Formula	Functional	Elastic modulus E at the HSE06 level [GPa]	G$_{HSE06}$ [GPa]	B [GPa]	experiment
cubic In$_{2}$O$_{3}$	HSE06	177	67	171	bulk modulus 184 GPa (powder, synchrotron XRD in diamond anvil cell at room temperature); In2O3 (phase not stated): Young's modulus 160.03 GPa (film, 298 K, crystallised by plasma bombardment at -800 V bias, on glass, 30 nm indentation depth, nanoindentation)